Calculated properties

When orthorhombic Sr3Cd4Sn4 (Immm, no. 71) is calculated with r²SCAN, the average volume per atom is 28 A^3/atom.
In experiments on RbH (Fm-3m), the volume is 27.50 Å³/atom (diffraction). We ran PET-OMat (a learned potential that was trained on PBE), at its own relaxed structure and not DFT's on rocksalt rubidium hydride (Fm-3m, no. 225) and found that its average volume per atom is 28 A^3/atom.